rock-salt hafnium(IV) carbide (HfC) (#225) / DFT-PBE / mean linear expansion coefficient α at room temperature 5.715 ppm/K / average Grüneisen parameter at room temperature 1.634 / C_p(300 K) 38.50 J/(mol K) / absolute entropy at 298.15 K 40.46 J/(mol K) [measured: linear thermal expansion coefficient = 6.4 10⁻⁶/K (cubic, 298 to 1273 K), heat capacity = 34.2 J/(mol K) (293 K), standard entropy = 39.5 J/(mol K) (cubic, 298 K)]
elemental lead (Pb) (#225), at 1 GPa / PET-OMAD-S (machine-learned potential) / mean linear expansion coefficient α at room temperature 29.19 ppm/K / average Grüneisen parameter at room temperature 2.734 / C_p(300 K) 26.61 J/(mol K) / absolute entropy at 298.15 K 63.51 J/(mol K) [measured: Pb (Fm-3m) at ambient pressure: linear thermal expansion coefficient = 29.3 10⁻⁶/K (sheet and pipe), Grüneisen parameter = 2.77 (293 K), heat capacity = 6.4 cal/(mol K) (273 to 373 K, mean over 0-100 C), standard entropy = 64.785 J/(mol K) (single crystal, 298.15 K)]
rock-salt NaBr (Fm-3m), at 6 GPa / DFT-PBE / mean linear expansion coefficient α at room temperature 18.35 ppm/K / average Grüneisen parameter at room temperature 1.410 / C_p(300 K) 48.76 J/(mol K) / absolute entropy at 298.15 K 74.46 J/(mol K) [measured: NaBr (B1, Fm-3m) at ambient pressure: standard entropy = 86.82 J/(mol K) (298 K); NaBr (Fm-3m) at ambient pressure: heat capacity = 51.4 J/(mol K) (298.15 K, evaluated compilation); NaBr (NaCl structure, Fm-3m) at ambient pressure: Grüneisen parameter = 1.72 (298 K, thermal expansion data); NaBr (NaCl type, Fm-3m) at ambient pressure: linear thermal expansion coefficient = 43 10⁻⁶/K]
muriate of potash (KCl) / DFT-PBEsol / mean linear expansion coefficient α at room temperature 37.37 ppm/K / average Grüneisen parameter at room temperature 1.582 / C_p(300 K) 51.14 J/(mol K) / absolute entropy at 298.15 K 82.82 J/(mol K) [measured: linear thermal expansion coefficient = 36 10⁻⁶/K (293 to 333 K), Grüneisen parameter = 1.46 (from thermal expansion, compressibility and heat capacity), heat capacity = 51.5 J/(mol K) (298.15 K), standard entropy = 83 J/(mol K) (298 K)]
rock-salt sodium fluoride (NaF) / DFT-PBE / mean linear expansion coefficient α at room temperature 33.58 ppm/K / average Grüneisen parameter at room temperature 1.579 / C_p(300 K) 47.70 J/(mol K) / absolute entropy at 298.15 K 53.18 J/(mol K) [measured: linear thermal expansion coefficient = 36 10⁻⁶/K (293 K), Grüneisen parameter = 1.51 (NaCl structure, from thermal data), heat capacity = 49.2 J/(mol K), standard entropy = 51.46 J/(mol K) (298.15 K)]
TiAl3 (Fmmm) / PET-OMAD-S (machine-learned potential) / mean linear expansion coefficient α at room temperature 12.77 ppm/K / average Grüneisen parameter at room temperature 1.637 / C_p(300 K) 89.76 J/(mol K) / absolute entropy at 298.15 K 91.16 J/(mol K) [measured: TiAl3 (I4/mmm): linear thermal expansion coefficient = 13.5 10⁻⁶/K; TiAl3 (γ, I4/mmm): standard entropy = 94.6 J/(mol K) (298 K); TiAl3 (I4/mmm): heat capacity = 98.38 J/(mol K) (298 K)]
Ba2TeSe (P4/mmm) / PET-OMAD-S (machine-learned potential) / mean linear expansion coefficient α at room temperature 17.31 ppm/K / average Grüneisen parameter at room temperature 1.685 / C_p(300 K) 100.88 J/(mol K) / absolute entropy at 298.15 K 198.08 J/(mol K)
Mg4Ag3AuSb4 (#215) / PET-OMAD-S (machine-learned potential) / mean linear expansion coefficient α at room temperature 18.47 ppm/K / average Grüneisen parameter at room temperature 1.993 / C_p(300 K) 297.8 J/(mol K) / absolute entropy at 298.15 K 486.6 J/(mol K)
sodium monoxide (Na2O) (#225) / DFT-PBEsol / mean linear expansion coefficient α at room temperature 25.95 ppm/K / average Grüneisen parameter at room temperature 1.451 / C_p(300 K) 69.15 J/(mol K) / absolute entropy at 298.15 K 75.09 J/(mol K) [measured: heat capacity = 69.1 J/(mol K) (298 K), standard entropy = 75.1 J/(mol K) (298 K)]
ilmenite sodium metaniobate (NaNbO3) / DFT-PBEsol / mean linear expansion coefficient α at room temperature 14.45 ppm/K / average Grüneisen parameter at room temperature 1.270 / C_p(300 K) 98.30 J/(mol K) / absolute entropy at 298.15 K 100.60 J/(mol K) [measured: NaNbO3 (rhombic, Pbcm): standard entropy = 117 J/(mol K) (298 K)]
Ta2VB6 (#166) / DFT-PBEsol / mean linear expansion coefficient α at room temperature 6.087 ppm/K / average Grüneisen parameter at room temperature 1.810 / C_p(300 K) 147.87 J/(mol K) / absolute entropy at 298.15 K 129.33 J/(mol K)
magnesium telluride (MgTe) (#225) / DFT-PBE / mean linear expansion coefficient α at room temperature 21.48 ppm/K / average Grüneisen parameter at room temperature 1.995 / C_p(300 K) 50.04 J/(mol K) / absolute entropy at 298.15 K 82.02 J/(mol K) [measured: MgTe (hexagonal, P63mc): standard entropy = 74.5 J/(mol K) (298 K)]